Simulation summary

- triclinic TiMgBi2O6 in P1: r2SCAN mean atomic volume 13.7 Å^3/atom
- GeIrS in P21/c: r2SCAN D_calc 9.90 g cm⁻³, E_hull (compound itself excluded from the hull) 17 meV atom⁻¹, cohesive energy per atom 5.17 eV atom⁻¹
- monoclinic C5H4N2O2 in P21/m: r²SCAN+D3(BJ) distance from oxygen to the closest atom in its first coordination shell 1.042 Å, longest O bond length in the first coordination shell 1.220 Å
- CoNiCu2 in P-6m2, (11-20) surface, 7.4 Å film: LDA D(E) averaged from about 0.2 eV below to about 0.2 eV above EF 1.081 states/eV per atom, spin polarization near the Fermi level -68.94 %, largest single-site spin moment (m_max) 1.817 μ_B
- monoclinic PaLaRa2O6 in C2/m: r2SCAN E above hull 0.0 meV atom⁻¹, cohesive energy per atom 6.54 eV atom⁻¹, D_calc 8.24 g cm⁻³, spin-orbit-corrected formation energy per atom -3.523 eV atom⁻¹
- monoclinic HgPb2O2I2 in C2/m: r²SCAN+rVV10 r.m.s. amplitude of vibration of oxygen parallel to the a axis at 298 K 0.105 Å, √⟨u_b²⟩ of O at 298 K 0.117 Å, r.m.s. amplitude of vibration of iodine parallel to the a axis at 298 K 0.129 Å, √⟨u_b²⟩ of I at 298 K 0.120 Å
- orthorhombic ZrCaCsF7 in Cmcm: r2SCAN electric field gradient (EFG) Vzz at cesium nuclei -8.64 ×10²¹ V/m², η of the EFG at Cs 0.75, absolute value of eQV_zz/h at the cesium nucleus 0.717 MHz, highest pure quadrupole resonance frequency of cesium 0.144 MHz, electric field gradient (EFG) Vzz at calcium nuclei -2.31 ×10²¹ V/m², η of the EFG at Ca 0.32
- orthorhombic Zn3Ir3Mg2 in Amm2, Co dopant on an Ir site (Co(Ir)) (site 2 of 2), 1-in-9 replacement: r2SCAN lattice parameter along the a axis 2.834 Å, cell parameter along the b axis 11.91 Å, length of lattice vector c 7.032 Å
- AlB2-type TaB2: r²SCAN+rVV10 mean atomic volume 9.1 Å^3/atom [lab value: volume 8.81 Å³/atom (diffraction)]
- monoclinic InKSiSe2S in C2/m: r²SCAN+rVV10 absolute value of eQV_zz/h at the sulfur nucleus 19.0 MHz, highest pure quadrupole resonance frequency of sulfur 10.3 MHz
- RhSn2 in Fm-3m, +2% biaxial strain in the (001) plane: HISS mean atomic volume 21.1 Å^3/atom [lab value: unstrained RhSn2 (I4/mcm): volume 19.37 Å³/atom (diffraction)]
- monoclinic NiNaSO4F in C2/c, Ca dopant on a Na site (Ca(Na)), 1-in-4 replacement: r²SCANh (remark: not the ground state) calculated widest band gap in the vicinity of the Fermi level 3.575 eV, calculated energy of the lowest unoccupied state relative to the highest occupied state 0.000 eV, total spin moment per cell 7 μ_B, largest single-site spin moment (m_max) 1.575 μ_B
- YIn3 on AlGaN2(000-1): r2SCAN interfacial energy σ 1.04 J/m^2
- trigonal Mg2LaN2 in P-3m1: r2SCAN Fermi-level density of states 0.26 per eV per atom
- orthorhombic Zn2NF in Pna21: r2SCAN (remark: signs depend on the cell's orientation) electro-optic tensor element r51 -1.44 pm/V, electro-optic tensor element r13 1.07 pm/V, electro-optic tensor element r23 0.75 pm/V, electro-optic tensor element r42 -0.65 pm/V, electro-optic tensor element r33 0.07 pm/V
- ZrSi2C3 in Pmm2, neutral C-on-Si antisite (site 3 of 3), 24-atom cell, from the pure elements: PET-OMAD-S (machine-learned potential) formation enthalpy 4.40 eV